Simulation summary

Formula & Symmetry & Case & Theory & Result & expt. \\
\hline
Dy1 Na1 Pb2 & P4/mmm & - & PBEsol, quasi-harmonic to first order, at constant pressure & molar heat capacity Cp at 300 K using the PBEsol functional 101.6 J/(mol K) & - \\
chalcopyrite AgGaSe2 & - & - & PET-OMAD-S (machine-learned potential) & lowest zone-center optical phonon frequency (negative if imaginary) 23.35 cm-1; mean linear expansion coefficient α at 300 K 7.436 ppm/K; Grüneisen γ(300 K) 0.774; isobaric heat capacity at 300 K 95.84 J/(mol K); S(298.15 K) 164.92 J/(mol K) & linear thermal expansion coefficient 7.1 10⁻⁶/K (300 K), standard entropy 159.6 J/(mol K) (298 K, EMF) \\
Nd3AlN & Pm-3m & - & PBEsol, quasi-harmonic to first order, at constant pressure, with the electrons' part, if any & molar heat capacity Cp at 300 K using the PBEsol functional 118.0 J/(mol K) & - \\
As4 Li4 Mg1 Zn3 & P-43m & - & PET-OMAD-S (machine-learned potential) & mean linear expansion coefficient α at 300 K 16.22 ppm/K; Grüneisen γ(300 K) 1.234; isobaric heat capacity at 300 K 276.0 J/(mol K); S(298.15 K) 353.4 J/(mol K) & - \\
YHgBi & P4/nmm & - & a learned potential, harmonic, on a structure that the potential relaxed and DFT didn't & upper edge divided by lower edge of the lowest-frequency gap in the phonon spectrum computed with a machine-learning force field (1 without a gap) 1; EZP (ML potential) 15.1 meV per atom; harmonic lattice entropy at 298 K from ML force field phonons 157.5 J/(mol K) & - \\
delafossite CuGaO2 & - & P = 5 GPa & GGA-PBEsol & S(298.15 K) 80.72 J/(mol K) & CuGaO2 (R-3m) at ambient pressure: standard entropy 83.3 J/(mol K) (298 K) \\
wurtzite CdO & - & - & GGA-PBEsol & lowest zone-center optical phonon frequency (negative if imaginary) 54.53 cm-1; Grüneisen γ(300 K) 0.004; isobaric heat capacity at 300 K 42.68 J/(mol K); S(298.15 K) 59.60 J/(mol K) & CdO (B1, Fm-3m): heat capacity 43.43 J/(mol K) (298 K); CdO (rock-salt): standard entropy 54.8 J/(mol K) (298 K) \\
wurtzite ZnO & P63mc & at 4 GPa & GGA-PBEsol & lowest zone-center optical phonon frequency (negative if imaginary) 82.66 cm-1; mean linear expansion coefficient α at 300 K 1.745 ppm/K; Grüneisen γ(300 K) 0.301; isobaric heat capacity at 300 K 39.60 J/(mol K); S(298.15 K) 44.82 J/(mol K) & ZnO (P63mc) at ambient pressure: Grüneisen parameter 0.81; ZnO (hexagonal, P63mc) at ambient pressure: linear thermal expansion coefficient 5.9 10⁻⁶/K (298 to 773 K), standard entropy 44 J/(mol K); ZnO (wurtzite, P63mc) at ambient pressure: heat capacity 40.26 J/(mol K) (298 K) \\
cubic KZnF3 & - & - & PET-OMAD-S (machine-learned potential) & lowest zone-center optical phonon frequency (negative if imaginary) 115.4 cm-1; mean linear expansion coefficient α at 300 K 14.31 ppm/K; Grüneisen γ(300 K) 1.175; isobaric heat capacity at 300 K 115.00 J/(mol K); S(298.15 K) 153.15 J/(mol K) & linear thermal expansion coefficient 15 10⁻⁶/K (295 K, X-ray diffraction) \\
Al4 Os1 Ru1 & Cmmm & - & PET-OMAD-S (machine-learned potential) & mean linear expansion coefficient α at 300 K 8.440 ppm/K; Grüneisen γ(300 K) 1.694; isobaric heat capacity at 300 K 131.70 J/(mol K); S(298.15 K) 139.50 J/(mol K) & - \\
GdAlWO6 & P-31c & - & a learned potential, harmonic, on a structure that the potential relaxed and DFT didn't & upper edge divided by lower edge of the lowest-frequency gap in the phonon spectrum computed with a machine-learning force field (1 without a gap) 1.09; EZP (ML potential) 73.7 meV per atom; harmonic lattice entropy at 298 K from ML force field phonons 163.8 J/(mol K) & - \\
Hf3 Hg5 Zr1 & I4mm & - & PBEsol, quasi-harmonic to first order, at constant pressure, with the electrons' part, if any & molar heat capacity Cp at 300 K using the PBEsol functional 230.4 J/(mol K) & - \\
tetragonal TlInTe2 & I4/mcm & element: Tl & PBEsol, harmonic, at constant volume & vibrational heat capacity at 298 K from PBEsol harmonic phonon calculations 98.0 J/(mol K) & - \\
C1 Os2 Si1 Tb1 & Cmcm & - & PET-OMat, quasi-harmonic to first order, at constant pressure, on a structure that the potential relaxed and DFT didn't & heat capacity at constant pressure at 300 K by a learned potential 107.5 J/(mol K) & - \\
Hf2 Pd1 Ru1 Sn2 & P-4m2 & element: Sn & r2SCAN, harmonic & upper-to-lower edge frequency ratio of the lowest phonon band gap (r2SCAN, 1 if no gap) 1; DFT-r2SCAN zero point energy 23.6 meV per atom; phonon entropy at 298 K calculated with r2SCAN 236.4 J/(mol K); Sn phonon band center from r2SCAN 133 cm-1; r²SCAN average force constant of tin 133 N/m; square root of the one-axis MSD of tin atoms at 0 K calculated with the r²SCAN functional 0.0349 Å & - \\
B2 TiFe & - & double counting: fixed, kelvin: 600 & PBEsol+DMFT at 600 K with a fixed double counting, paramagnetic & paramagnetic DMFT band gap 0.0 eV; DMFT mass enhancement 1.3; DMFT Sommerfeld coefficient Cel/T per formula unit 1.5 mJ/(mol K²); largest screened local moment along one axis from paramagnetic DMFT 0.1 Bohr magnetons; maximum instantaneous local moment along a single axis (DMFT) 1.65 Bohr magnetons & TiFe (CsCl type, Pm-3m): band gap 0 eV (a metal, no gap), Sommerfeld coefficient 0.18 mJ/(mol K²) (annealed) \\
Si2 Sr1 & P-3m1 & - & r2SCAN, harmonic & upper-to-lower edge frequency ratio of the lowest phonon band gap (r2SCAN, 1 if no gap) 1.22; DFT-r2SCAN zero point energy 40.4 meV per atom; phonon entropy at 298 K calculated with r2SCAN 86.7 J/(mol K) & - \\
C1 Si3 Ti5 & P6_3/mcm & - & a learned potential, quasi-harmonic to first order, at constant pressure, on a structure that the potential relaxed and DFT didn't & heat capacity at constant pressure at 300 K by a learned potential 189.0 J/(mol K) & - \\
LiMoO2 & R-3m & - & harmonic phonons (r2SCAN+U, with PBEsol+U's Born charges) & vibrational heat capacity Cv at 298 K from r2SCAN+U harmonic phonons 78.4 J/(mol K) & - \\
Br1 Cs1 I2 & Pnma & - & a learned potential, harmonic, at constant volume, on a structure that the potential relaxed and DFT didn't & harmonic heat capacity at 298 K by a learned potential 98.4 J/(mol K) & - \\
Bi1 Li1 Te2 & R-3m & temperature: 300 & self-consistent phonons (a learned potential corrected by PBEsol, on DFT's structure as the potential relaxed it when warm) & SCPH phonon free energy at 300 K using a machine-learned potential corrected to PBEsol -62.0 meV per atom; vibrational entropy at 300 K (SCPH, PBEsol-corrected ML potential) 182.0 J/(mol K); SCPH phonon stabilisation temperature with an interatomic potential corrected to PBEsol 0.0 K & - \\
rock-salt NaCl & Fm-3m & - & GGA-PBEsol & mean linear expansion coefficient α at 300 K 37.38 ppm/K; Grüneisen γ(300 K) 1.643; isobaric heat capacity at 300 K 50.42 J/(mol K); S(298.15 K) 71.50 J/(mol K) & linear thermal expansion coefficient 39.7 10⁻⁶/K (300 K), Grüneisen parameter 1.62 (adiabatic decompression), heat capacity 50.6 J/(mol K) (293 K), standard entropy 17.2 cal/(mol K) (298 K, heat capacity integration) \\
Al1 B3 N4 & P-43m & - & GGA-PBE & mean linear expansion coefficient α at 300 K 2.840 ppm/K; Grüneisen γ(300 K) 0.992; isobaric heat capacity at 300 K 89.68 J/(mol K); S(298.15 K) 45.520 J/(mol K) & - \\
Nb1 Sn1 Ti1 & Cmcm & element: Sn & a learned potential, harmonic, at constant volume, on a structure that the potential relaxed and DFT didn't & harmonic heat capacity at 298 K by a learned potential 70.2 J/(mol K) & - \\